Computed values

Experiment gives CuBiS2 (Pnma) a volume of 21.85 Å³/atom (diffraction). Within r2SCANh, emplectite (CuBiS2) is found to have a volume of 22.0 Å³/atom.

In3PtAg (P2/m) was studied in DFT (r2SCAN), where its volume equals 21.2 Å³/atom.

When unstrained ZrSi2 (Cmcm) is measured, the volume is 16.79 Å³/atom (diffraction). Within hybrid DFT (HSE06), ZrSi2 (Cmcm) (-1% biaxial strain in the (001) plane) is found to have a volume of 16.3 Å³/atom.

Ti2CuBa3O8 (C2/m) was studied in r2SCAN+U, where its volume equals 15.6 Å³/atom.

Sn2Pd21P6 (Fm-3m) was studied in DFT (r2SCAN), where its volume equals 15.1 Å³/atom.

Within DFT (r2SCAN), Zn3Au3Y (R-3) is found to have a volume of 18.5 Å³/atom.

Li4NpO5 (I4/m) was studied in r2SCAN+rVV10, where its volume equals 9.6 Å³/atom.

Within r2SCAN+U, Tl2MoF6 (P-3m1) is found to have a volume of 16.7 Å³/atom.

Within hybrid DFT (HSE06), ThSb2O7 (Imma) is found to have a volume of 13.6 Å³/atom.

Within DFT (r2SCAN), MgRhPd6 (P4/mmm) is found to have a volume of 14.9 Å³/atom.

AlMo4GeC2 (P-6m2) was studied in optPBE-vdW, where its volume equals 13.6 Å³/atom.

Al4InCd3Sc4Ag4 (Immm) was studied in DFT-PBEsol, where its volume equals 18.7 Å³/atom.

Within DFT (r2SCAN), InPt2S3 (P-3m1) is found to have a volume of 19.5 Å³/atom.

Within DFT-PBEsol, CoMoWTi (Imm2) (+1% strain applied along the [010] axis) is found to have a volume of 14.3 Å³/atom.

Within PET-OMat-S (machine-learned potential), Fe2Ni5Pd5 (Pmmm) (Pmmm order with 33% unlike pairs) is found to have a volume of 12.9 Å³/atom.

In5MoTi6 (C2/m) was studied in DFT (r2SCAN), where its volume equals 18.6 Å³/atom.

Experimentally, Ga2O3 (C2/m) has a volume of 10.44 Å³/atom (273 K, diffraction). monoclinic Ga2O3 was studied in DFT (r2SCAN), where its volume equals 10.5 Å³/atom.

Within r2SCAN+D3(BJ)+SOC, O (Cmme) is found to have a volume of 11.8 Å³/atom.

SnNiHf10Sb4 (I422) was studied in DFT (r2SCAN), where its volume equals 20.8 Å³/atom.

Experiment gives Mo3Mn2O8 (P63mc) a volume of 11.48 Å³/atom (293 K, diffraction). iseite (Mo3Mn2O8) was studied in hybrid DFT (HSE06), where its volume equals 11.4 Å³/atom.

Within DFT (r2SCAN), Ni3VSeS3 (R3m) is found to have a volume of 18.5 Å³/atom.

Within hybrid DFT (HSE06), Sn2InNi4Sb (Pmm2) is found to have a volume of 16.1 Å³/atom.

Within PET-OMAD-S (machine-learned potential), Sn4PdSr (Cmcm) is found to have a volume of 25.0 Å³/atom.

FeGaCm3S7 (P63) was studied in DFT (r2SCAN), where its volume equals 21.4 Å³/atom.